Computed values

a-B35Co56Si9 / DFT-r2SCAN (remark: a learned potential made the glass) / vibrational entropy at 300 K: 2.49 k_B per atom / zero-point energy: 61.5 meV/atom
cubic Tl3Th in Pm-3m, cubic / DFT-r2SCAN / energy above hull: 0.0 meV/atom / cohesive energy: 3.28 eV/atom / states at Fermi level: 0.65 per eV per atom / unenhanced Sommerfeld coefficient: 6.12 mJ/(mol K²) / density: 12.65 g/cm³ / formation energy with spin-orbit coupling: -0.281 eV/atom [measured: density 13.11 g/cm³ (L12, 298 K, X-ray powder diffraction)]
hexagonal Ta4CrS8 in P6_3/mmc, hexagonal / DFT-r2SCAN / energy above hull: 0.0 meV/atom / cohesive energy: 5.80 eV/atom / states at Fermi level: 0.22 per eV per atom / unenhanced Sommerfeld coefficient: 6.8 mJ/(mol K²) / density: 7.37 g/cm³ / formation energy with spin-orbit coupling: -1.260 eV/atom
trigonal IrAlPbO6 in P-31c, trigonal / DFT-r2SCAN / energy above hull: 56 meV/atom / cohesive energy: 4.94 eV/atom / states at Fermi level: 0.08 per eV per atom / unenhanced Sommerfeld coefficient: 1.80 mJ/(mol K²) / density: 8.49 g/cm³ / formation energy with spin-orbit coupling: -1.521 eV/atom
tetragonal Co8WTiTa2 in P-4m2, tetragonal, pressure: 8 GPa / PBEsol+DMFT / electronic heat capacity coefficient γ: 74.10 mJ/(mol K²)
A15 IrNb3 / DFT-PBEsol / mean linear thermal expansion coefficient at 300 K: 5.408 10⁻⁶/K / mean Grüneisen parameter at 300 K: 1.632 / heat capacity at constant pressure at 300 K: 97.00 J/(mol K) / entropy at 298.15 K: 132.52 J/(mol K)
orthorhombic PdTiAs in Pnma, orthorhombic / DFT-r2SCAN / energy above hull: 36 meV/atom / cohesive energy: 4.67 eV/atom / states at Fermi level: 0.31 per eV per atom / unenhanced Sommerfeld coefficient: 2.19 mJ/(mol K²) / density: 8.08 g/cm³
orthorhombic CoThC2 in Amm2, orthorhombic / DFT-r2SCAN / energy above hull: 0.0 meV/atom / cohesive energy: 6.80 eV/atom / states at Fermi level: 0.48 per eV per atom / unenhanced Sommerfeld coefficient: 4.52 mJ/(mol K²) / density: 9.96 g/cm³ / formation energy with spin-orbit coupling: -0.331 eV/atom [measured: Sommerfeld coefficient 8.4 mJ/(mol K²) (from the heat capacity, on a polycrystal)]